Compound  Symmetry  Functional  Result  lab value
rhombohedral Fe2(SO4)3  -  r²SCAN+U  vibrational entropy at 50 K 20 J/(mol K); vibrational entropy at 100 K 75 J/(mol K); vibrational entropy at 200 K 187 J/(mol K); vibrational entropy at 298 K 284 J/(mol K); vibrational entropy at 600 K 507 J/(mol K); vibrational entropy at 1000 K 700 J/(mol K)  standard entropy = 307.5 J/(mol K) (298.15 K)
Heusler Ni2NbGa  Fm-3m  r2SCAN meta-GGA  hull distance 40 meV atom⁻¹; cohesive energy Ec 5.00 eV per atom; N(EF) 0.52 per eV per atom; γ_bare 4.92 mJ/(mol K²); D_calc 8.90 g cm⁻³  Sommerfeld coefficient = 6.48 mJ/(mol K²)
PdGeSe4  P2/m, monoclinic  PBEsol+DMFT  electronic specific heat coefficient 2.346 mJ/(mol K²)  -
CoGaAlO4  P4122, tetragonal  r²SCAN+U  Cv(50 K) 9.1 J/(mol K); Cv(100 K) 37.1 J/(mol K); Cv(200 K) 92.4 J/(mol K); Cv(298 K) 125.3 J/(mol K); Cv(600 K) 158.9 J/(mol K); Cv(1000 K) 168.7 J/(mol K)  -
Zr5BN4  I4/m  r2SCAN meta-GGA  hull distance 20 meV atom⁻¹; cohesive energy Ec 7.10 eV per atom; N(EF) 0.26 per eV per atom; γ_bare 6.2 mJ/(mol K²); D_calc 6.93 g cm⁻³  -
Nb4N5  I4/m  r2SCAN meta-GGA  hull distance 26 meV atom⁻¹; cohesive energy Ec 6.75 eV per atom; N(EF) 0.20 per eV per atom; γ_bare 4.14 mJ/(mol K²); D_calc 7.24 g cm⁻³  -
CaNiGa6  P4/mmm, tetragonal  PBEsol+DMFT  electronic specific heat coefficient 5.024 mJ/(mol K²)  -
HfTa2C2  Immm, orthorhombic  r²SCAN, harmonic, at constant volume  harmonic heat capacity CV at 298 K (r2SCAN) 95.5 J/(mol K)  -